Computed values

MgZnO2 (space group P3m1), (1,1) superlattice / r2SCAN+rVV10 / atomic volume: 11.7 Å³/atom
SrYSnSb3 (space group P-3m1) / r²SCAN / atomic volume: 31.9 Å³/atom
Sr2YBiO6 (space group C2/m) / MACE-MPA-0 (machine-learned potential) / atomic volume: 15.5 Å³/atom
Ba11Ta6S26 (space group P1) / r2SCAN+rVV10 / atomic volume: 26.3 Å³/atom
La1.5Bi0.5Sn2O7 (space group Fd-3m), random substitutional alloy / r²SCAN / atomic volume: 14.0 Å³/atom
BiCd(BF4)F6 (space group P21/c) / r²SCAN / atomic volume: 13.6 Å³/atom
PrAgAsP (space group Pnma) / r2SCAN+rVV10 / atomic volume: 21.2 Å³/atom
Mn3Co5 (space group Pmm2), +1.5% biaxial strain in the (001) plane / GGA-PBEsol / atomic volume: 10.2 Å³/atom
TiFeNiAl (space group F-43m) / EAM (force field) / atomic volume: 13.9 Å³/atom
Zn2AlAsSe2 (space group Imm2) / r²SCAN / atomic volume: 22.8 Å³/atom
RbKSb2S4 (space group C2), -0.8% biaxial strain in the (001) plane / r2SCAN+SOC / atomic volume: 31.2 Å³/atom
L12 TiCo3 (space group Pm-3m) / r²SCAN (remark: doubtful) / atomic volume: 11.5 Å³/atom; vs measured: volume = 11.80 Å³/atom (diffraction)
Sc8AlInSe2S4 (space group C2/m) / r²SCAN / atomic volume: 19.8 Å³/atom
Pt4Si (space group Ccce) / r²SCAN / atomic volume: 15.8 Å³/atom
Ga3Bi (space group P63/mmc) / r²SCAN / atomic volume: 22.8 Å³/atom
Ba2GaHP4O14 (space group P-1) / r2SCAN+rVV10 / atomic volume: 12.4 Å³/atom; vs measured: volume = 12.57 Å³/atom (295 K, diffraction)